Computed values

Pr5C2Cl9 (P-1); r²SCAN; second-order elastic constant C45 -0.4 GPa; second-order elastic constant C46 1.3 GPa; second-order elastic constant C56 0.1 GPa
Rb3Ag2CrBr9 (P-3m1); HSE06; magnitude of the largest Cr magnetic moment within atomic spheres 3.01 μB; magnitude of the largest Br magnetic moment within atomic spheres 0.15 μB; magnitude of the largest Ag magnetic moment within atomic spheres 0.13 μB
Ag3ZnF8 (Cm); r²SCAN; me* (DOS) 13 m_e; conduction-band effective DOS at 300 K 1.1e+21 per cm³; E(next same-spin CB) − E(lowest CB) 0.09 eV; effective mass of a hole (m*h) 7.8 m_e; density of states effective mass of holes 9.7 m_e; 300 K effective density of valence-band states NV 7.5e+20 per cm³
Sc2Cu2P3 (C2/m); G0W0@r2SCAN; inelastic lifetime τ of 2 eV electrons in the G0W0 approximation 8.6 fs; G0W0 electron inelastic mean free path at 2 eV 1.6 nm; G0W0 electron inelastic mean free path at 5 eV 0.8 nm; G0W0 hole lifetime at 2 eV 10.9 fs; hole IMFP at 2 eV (G0W0) 2.9 nm
barium aluminum silicate (P-3); r2SCAN+rVV10; cell volume per atom 14 Å3/atom; vs experimental value: BaAl2Si2O8 (P21/c): volume 14.35 Å³/atom (diffraction)
Zr5Fe2Pt (I4/mcm); r²SCAN; E_form -0.3 eV atom⁻¹
MgBe2Te3 (Cc); r²SCAN; net spin moment 0.0 μB/atom
Sc2HfCu3 (Cmmm); r²SCAN; λ_dip (reflectance) 460 nm; reflectance at the local minimum of the reflection spectrum 33 %
Mn3Ru2CoAs3 (Amm2); r²SCAN; net spin moment 1.3 μB/atom
HfGeSe (P4/nmm); r²SCAN; phonon cutoff energy 30 meV
LaBiO2Se (P2_1/m), for T = 600 K; r²SCAN; median phonon mean free path for heat conduction 8.1 nm; median speed of heat-carrying phonons 2.1 km/s; median lifetime of heat-carrying phonons 3.8 ps
MnCl2·H2O (Pnma), neutral H vacancy, site 4c at 0.45 0.25 0.15, H-rich; r2SCAN+U+rVV10; E_f 2.3 eV
ordered SrZn2In1.5Ga0.5 (P-4m2); r²SCAN; spectral extent of optical hyperbolicity 0.00 eV; mean ε2 over 800–2500 nm (interband only, no Drude term) 24
Bi (Cmmm); r2SCAN+rVV10; CIE L* 98; a* coordinate in CIELAB color space 0.00; b* coordinate in CIELAB colour space 0.00; CIELAB chroma C* 0.00
CaCo2As2 (I4/mmm); HSE03; net spin moment 0.4 μB/atom
RbAg2F3 (Pmmn); r2SCAN shifted to the HSE06 gap; static refractive index n(0) 1.70; electronic contribution to the dielectric constant 2.88; real refractive index (589 nm) 1.73; long-wavelength Δn 0.032; birefringence at a wavelength of 589 nm 0.045; photon energy hν at the 1 per micron onset of direct absorption 3.44 eV